Computed values

| Crystal | Symmetry | Case | Method | Remark | Result | experiment |
|---|---|---|---|---|---|---|
| orthorhombic YBaSi4 | Pbam | - | r2SCAN | - | reflectance (450 nm) 45 %; reflectance (550 nm) 48 %; reflectance (633 nm) 54 %; reflectance (650 nm) 55 % | - |
| monoclinic MgCu2SiSeS3 | Cm | (11-2)-oriented surface, top layer Cu, then S, from the bulk band edges | HSE06 | - | surface ionization energy 5.9 eV | - |
| tetragonal In2ZnGeN4 | I-42m | - | PBEsol | - | formation energy -0.1 eV/atom | - |
| trigonal NiPt2PdGe2 | P3m1 | - | MACE-MPA-0 (machine-learned potential) | - | formation energy -0.4 eV/atom | - |
| triclinic C26H28N6O4S2 | P-1 | - | r2SCAN+rVV10 | - | energy above hull 217 meV/atom; cohesive energy 4.87 eV/atom; density 1.51 g/cm³ | - |
| hexagonal Bi2ZnSr6 | P-62m | - | r2SCAN+rVV10 | - | plasma frequency 1.58 eV; rms Fermi velocity 2.66 ×10⁵ m/s; resistivity times mean free path 64.4 ×10⁻¹⁶ Ω m²; lowest plasma frequency 1.31 eV; highest plasma frequency 2.01 eV; resistivity times mean free path along best axis 42.7 ×10⁻¹⁶ Ω m² | - |
| trigonal Eu2H3Br | P-3m1 | - | r2SCAN | - | electrons per atom (filled shells, Br 4p) 5.3; band centre from the valence band top (filled shells, Br 4p) -6.42 eV | - |
| LiNbxTa1−xO3 (x = 0.625) | R3c | random substitutional alloy | HSE06 | - | calculated band gap with spin-orbit coupling 5.04 eV; calculated least direct gap 5.13 eV; calculated gap bowing 0.59 eV; bowing with spin-orbit coupling 0.47 eV | - |
| triclinic GaSO4F | P-1 | for T = 300 K | r2SCAN | - | lattice thermal conductivity (a) 5.5 W/(m K); lattice thermal conductivity (b) 4.1 W/(m K); lattice thermal conductivity (c) 4.6 W/(m K) | - |
| rhombohedral Pd2Se3 | R-3c | - | r2SCAN | - | colour CIELAB (L*) 82; colour CIELAB (a*) -3; colour CIELAB (b*) -3; colour CIELAB (C*) 4 | - |
| orthorhombic ZnPtZr | Cmcm | - | r2SCAN | - | shear modulus 51.7 GPa; Young's modulus 140 GPa; Poisson ratio 0.36; density 11.2 g/cm³; hydrostatic bulk modulus 162 GPa; universal anisotropy index 0.82 | - |
| tetragonal Au6YSi2 | P4/mmm | - | r2SCAN | - | calculated band gap 0.0 eV | - |
| cubic Sc2SrO4 | Fd-3m | - | r2SCAN | - | shear modulus 40.1 GPa; Young's modulus 110 GPa; Poisson ratio 0.37; density 4.05 g/cm³; hydrostatic bulk modulus 138 GPa; universal anisotropy index 2.2 | Sc2SrO4 (Pnma): density 4.59 g/cm³ |
| monoclinic Ca2Sb2S5 | P2_1/c | n-type carriers | HSE06 + SOC | - | Seebeck coefficient at 900 K (doping 1e+18 per cm³) -626 μV/K; Seebeck coefficient at 900 K (doping 1e+19 per cm³) -428 μV/K; Seebeck coefficient at 900 K (doping 1e+20 per cm³) -228 μV/K; Seebeck coefficient at 900 K (doping 1e+21 per cm³) -50 μV/K | - |
| K2UO4 (001) covered by LiPd (10-10) | - | - | r2SCAN+rVV10 | - | shortest distance across 1.91 Å | - |
| RuB2 (100) covered by VP (10-10) | - | - | r2SCAN+rVV10 | - | work of separation 2.69 J/m²; shortest distance across 1.97 Å; contact potential -0.165 eV | - |
| HgF2 | Fm-3m | - | r2SCAN | - | bulk modulus 107 GPa | bulk modulus 94.4 GPa (powder, high-pressure X-ray diffraction) |
| orthorhombic HgCd2Te3 | Pmn2_1 | - | HSE06 | - | calculated widest gap near the Fermi level 0.873 eV; calculated gap between filled and empty levels 0.873 eV | - |
| orthorhombic InAgSr | Pnma | - | r2SCAN | - | wavelength (dip in reflectance) 690 nm; reflectance (dip in reflectance) 59 % | - |
| trigonal Al2Zn2S2Se3 | P-3m1 | - | PET-MAD-S 1.6+D3(BJ) (machine-learned potential) | - | elastic constant C44 12.90 GPa; Poisson's ratio (Hill average) 0.284 | - |
| orthorhombic Ir4CrV3 | Cmmm | - | r2SCAN | - | shear modulus 130 GPa; Young's modulus 334 GPa; Poisson ratio 0.29; density 14.8 g/cm³; hydrostatic bulk modulus 260 GPa; universal anisotropy index 0.97 | - |
| TaMo2 | Cmcm | - | PBEsol | - | formation energy -0.2 eV/atom | - |
| triclinic C5H10N7NaO2 | P-1 | (010)-oriented surface, top layer H (out of CH), then CN, H, a half-occupied layer of N, C, CH, H, N, H, C, C (out of CH) and H | r2SCAN+rVV10 | - | outer atoms move out from slab middle (H) 0.04 Å | - |
| tetragonal MoTl2OF5 | I4mm | - | HSE06 | - | calculated band gap 3.1 eV | - |
| monoclinic SrFe2(PO4)2·2H2O | C2/m | - | r2SCAN+U | - | distance to the next valence band of its spin 0.00 eV | - |
| trigonal MgSr2Se3 | P-3m1 | - | PBEsol | without LO-TO splitting | highest zone-center phonon 257 cm-1 | - |
| CoSn/a-SiO2 interface | - | - | r2SCAN | a learned potential made the glass | effective work function 4.33 eV; work function of the parted electrode 4.39 eV; unrelaxed work of separation 0.03 J/m² | - |
| rhombohedral SiAsTe3 | R-3 | - | r2SCAN+rVV10 | - | electron effective mass 0.19 m_e | - |
| orthorhombic ZrS3 | Cmcm | - | r2SCAN + SOC | The undoped crystal's own electrons and holes change the coefficient by 10 μV/K or more up to 10¹⁸ per cm³ at 900 K, and the second set's often at heavier doping and lower temperature too. Those values hang on the gap, and on giving electrons and holes the same relaxation time. r2SCAN usually makes a gap too narrow. HSE06 gives these bands a gap of 1.82 eV | undoped Seebeck coefficient (900 K) -334 μV/K | - |
| tetragonal CuNi9Ta2 | P4/mmm | - | r2SCAN | - | net spin moment (with spin-orbit coupling) 0.41 μB per formula unit | - |
| orthorhombic SrLiK2Cl5 | Cmc2_1 | - | r2SCAN+rVV10 | - | energy above hull 24 meV/atom; cohesive energy 3.78 eV/atom; density 2.42 g/cm³ | - |
| trigonal CuAuCo | P3m1 | - | PBEsol | without LO-TO splitting | highest zone-center phonon 252 cm-1 | - |